First-principles data

Within DFT (r2SCAN), Sc₄MnAg₃ (space group P4/mmm, tetragonal) is found to have a shear modulus of 32.4 GPa, a Young's modulus of 85.6 GPa, a Poisson ratio of 0.32, a density of 5.85 g/cm³, a hydrostatic bulk modulus of 79.5 GPa and a universal anisotropy index of 0.63.
Within rVV10, chalcostibite CuSbS2 (space group Pnma) is found to have a formation energy of -0.3 eV per atom. When it is measured, the formation enthalpy is -126.9 kJ/mol (powder, 298 K, EMF with a Cu+ solid electrolyte).
Ba3Cu2Fe2O5Se2 (space group I4/mmm) was studied in DFT (r2SCAN), where its bulk modulus equals 92 GPa.
Bi₃InMo₂O₁₂ (space group C2/c, monoclinic) was studied in DFT (r2SCAN), where its rms displacement at 298 K (Bi, a) equals 0.085 Å, its rms displacement at 298 K (Bi, b) equals 0.088 Å, its rms displacement at 298 K (Bi, c) equals 0.087 Å, its rms displacement at 298 K (In, a) equals 0.080 Å, its rms displacement at 298 K (In, b) equals 0.088 Å and its rms displacement at 298 K (In, c) equals 0.069 Å.
Within r2SCAN+rVV10, Dy₂CdS₄ (space group Fd3̄m, cubic) (temp. 300 K) is found to have a frequency below which heat is carried (50%) of 27 cm-1 and a frequency below which heat is carried (90%) of 94 cm-1.
Within DFT (r2SCAN), PuRh₃B₂ (space group P6/mmm, hexagonal) is found to have a states at the Fermi level per eV per atom of its element (Pu 6d) of 0.16, a states at the Fermi level per eV per atom of its element (Pu 5f) of 0.85, a states at the Fermi level per eV per atom of its element (Rh 4d) of 0.40 and a states at the Fermi level per eV per atom of its element (B 2p) of 0.11.
Within r2SCAN+U, the (010) surface of Sr2Mn2O5 (space group Pbam) (ending in half a plane of O over O and Mn, from the bulk band edges) is found to have a surface ionization energy of 5.7 eV.
Na₂ZnPo₂ (space group Ibam, orthorhombic) was studied in r2SCAN+rVV10, where its electron mass (along c) equals 0.13 m_e, its electron mass (along a) equals 0.14 m_e and its electron mass (along b) equals 0.14 m_e.
Within HSE06 + spin-orbit coupling, holes in BaAs₂O₆ (space group P3̄1m, trigonal) is found to have a Seebeck coefficient at 900 K (doping 1e+18 per cm³) of 877 μV/K, a Seebeck coefficient at 900 K (doping 1e+19 per cm³) of 679 μV/K, a Seebeck coefficient at 900 K (doping 1e+20 per cm³) of 480 μV/K and a Seebeck coefficient at 900 K (doping 1e+21 per cm³) of 283 μV/K.
Within DFT (r2SCAN), Sc₃Co₂NiSn₃ (space group P6̄2m, hexagonal) is found to have a nearest neighbours (Ni–Sn) of 2.62 Å, a nearest neighbours (Co–Sn) of 2.68 Å and a nearest neighbours (Sc–Co) of 2.82 Å.
Electrons in C2H3CuN4S (space group P21/c) was studied in r2SCAN + spin-orbit coupling (remark: The electrons are so heavy that they may hop rather than move in bands, which the calculation assumes), where its Seebeck coefficient at 300 K (doping 1e+18 per cm³) equals -770 μV/K, its Seebeck coefficient at 300 K (doping 1e+19 per cm³) equals -572 μV/K, its Seebeck coefficient at 300 K (doping 1e+20 per cm³) equals -373 μV/K and its Seebeck coefficient at 300 K (doping 1e+21 per cm³) equals -170 μV/K.
Ba₂ScBiO₆ (space group R3̄, rhombohedral) (under biaxial strain of +2% in the (0001) plane) was studied in hybrid DFT (HSE06) (remark: doubtful), where its energy relative to the unstrained cell equals 10.07 meV/atom and its mean in-plane stress, positive in tension equals 5.387 GPa.
Ag₂GaBS₄(100) (space group I4̄, tetragonal) (8.2 Å thin film) was studied in r2SCAN+rVV10, where its surface electron affinity equals 4.0 eV.
La₃MgSn₁₂ (space group P4/mmm, tetragonal) was studied in DFT (r2SCAN), where its width of hyperbolic range equals 0.00 eV and its mean interband ε2 from 800 to 2500 nm equals 68.
Within r2SCAN with HSE06 band edges, antisite lanthanum on the copper sublattice in LaCuS₂ (space group P2₁/c, monoclinic) (growth conditions most conducive to defect formation) is found to have a formation energy with Fermi level in mid gap of 3.50 eV.
K4Ti2(O2)2F8·H2O (space group C2/c) was studied in DFT (r2SCAN), where its hole mass (along b) equals 14 m_e and its hole mass (at 14° from the normal to the bc plane) equals 34 m_e.
Within DFT (r2SCAN), LaYO₂(CN₂) (space group P3m1, trigonal) (remark: signs depend on the cell's orientation) is found to have a second-harmonic coefficient (d33) of -1.56 pm/V, a second-harmonic coefficient (d22) of -0.91 pm/V and a second-harmonic coefficient (d31) of -0.57 pm/V.
Within r2SCAN+rVV10, a Cs₂PtC₂ (101̄0)/AlInP₂ (112) [zincblende (110)] junction is found to have a work of separation of 0.279 J/m², a shortest distance across of 3.59 Å and an interface dipole of -2.03 eV.
a NbSe₂ (0001)/LaZn₅ (0001) junction was studied in r2SCAN+rVV10, where its work of separation equals 1.49 J/m², its shortest distance across equals 2.48 Å and its contact potential equals 2.06 eV.
Within DFT (r2SCAN), Lu₅As₂O₁₀Cl (space group C2/m, monoclinic) is found to have a mean electron effective mass of 1.70 electron masses.
Within DFT (r2SCAN), CuCdPdO₄ (space group Imma, orthorhombic) is found to have a hole mass (along c) of 3.3 m_e, a hole mass (along a) of 8.3 m_e and a hole mass (along b) of 10 m_e.
Within DFT (r2SCAN), hexagonal zirconium(II) oxide (space group P6̄2m, hexagonal) (at 10 GPa) is found to have a change in volume of -4.248 %.
Within hybrid DFT (HSE06), KCuMoCl₆ (space group C2/c, monoclinic) is found to have a sizes of the largest moments within atomic spheres (Mo) of 2.05 μB and a sizes of the largest moments within atomic spheres (Cu) of 0.67 μB.
Sc₂Ni₂Sn (space group Immm, orthorhombic) was studied in DFT (r2SCAN), where its electrons per atom (filled shells, Sn 5p) equals 3.4 and its band centre from the Fermi level (filled shells, Sn 5p) equals -3.33 eV.
CdZnGe₂P₄(001) (space group I4̄, tetragonal) (terminated by half a layer of P over ZnGe, from the bulk band edges) was studied in DFT (r2SCAN), where its surface ionization energy equals 5.6 eV.
glassy Ge₄₃Si₂₀Se₃₇ was studied in DFT (r2SCAN) (remark: a learned potential made the glass), where its static dielectric constant equals 14.258.
Within r2SCAN+rVV10, Ca₂Eu₂Bi₂O (space group I4/mmm, tetragonal) is found to have a formation energy of -1.7 eV per atom.
Within hybrid DFT (HSE06), RbBaBr₃ (space group R3c, rhombohedral) is found to have a theoretical least direct gap of 5.69 eV and a theoretical band gap with spin-orbit coupling of 5.54 eV.
NaRhS₂ (space group R3̄m, rhombohedral) was studied in PET-OMat-S (machine-learned potential) (remark: without LO-TO splitting), where its highest zone-center phonon frequency equals 318 cm⁻¹.
ZrTa2C (space group Cmmm) was studied in PET-OMat-S (machine-learned potential), where its bulk modulus equals 188 GPa.
Within r2SCAN+rVV10 with HSE06 band edges, In on Sn's site in TiSnO3 (space group P21/m) (in the growth that favours it most) is found to have a formation energy with Fermi level at valence band top (charge +1) of -0.20 eV, a formation energy with Fermi level at valence band top (charge 0) of 0.97 eV and a formation energy with Fermi level at valence band top (charge -1) of 2.23 eV.
CrFeRh₆ (space group P4/mmm, tetragonal) was studied in r2SCAN + spin-orbit coupling, where its spin magnetisation equals 0.25 T.